Q: What does time-dependent r2SCAN give for Os2TiAl in Fm-3m?
A: The main EELS peak energy (TDDFT) is 25.2 eV.

Q: What does B3LYP give for MgZn2O3 in I-4m2 (+3% uniaxial strain along [001])?
A: The calculated minimum direct energy gap is 3.540 eV.
When MgZn2O3 (alloy, P63mc) is measured, the band gap is 3.99 eV (film, optical transmission).

Q: What does r2SCAN with the coupling to phonons give for Li3Pd2H in P-3m1?
A: The γ (r2SCAN) is 2.30 mJ/(mol K²).

Q: What does r2SCAN give for Ni5Pd3 in P4/mmm?
A: The ΔE_f is 0.05 eV atom⁻¹.

Q: What does r2SCAN give for SrAgPb in P-6m2?
A: The average volume per atom is 28.7 Å3/atom.

Task: estimate the r2SCAN result for Ru2GeTa in P4/mmm.
Answer: density of states within about 0.2 eV of the Fermi energy 0.561 states/eV per atom, average band velocity magnitude at E_F 3.945 10⁵ m/s, DOS spin polarization near E_F 34.94 % and maximum spin magnetic moment on a single atom 0.352 μB

Task: estimate the LDA result for SnMgO2 in Aem2 (remark: doubtful).
Answer: m_h* (harmonic average over directions) 1.477 mₑ

Q: What does PBE give for the rock-salt tin telluride(110) surface in Fm-3m (slab thickness = 13.6 Å)?
A: The surface energy γ is 0.21 J m⁻².

Q: What does optB88-vdW give for ordered Na0.25Li0.75Cl in Pm-3m?
A: The E_mix (ref. NaCl and LiCl, both Fm-3m) is 28.86 meV atom⁻¹.

Task: estimate the GW (G0W0@r2SCAN) result for K2Th2P3F in R-3m.
Answer: calculated E_g 1.68 eV

Q: What does r2SCAN give for ThMgAsN in P4/nmm?
A: The modulus of rigidity is 42 GPa and the tensile modulus is 106 GPa.

Task: estimate the r2SCAN result for orthorhombic potassium perchlorate.
Answer: calculated direct gap E_g^dir 6.79 eV
Measurements on it find a band gap of 6.0 eV (approximate value).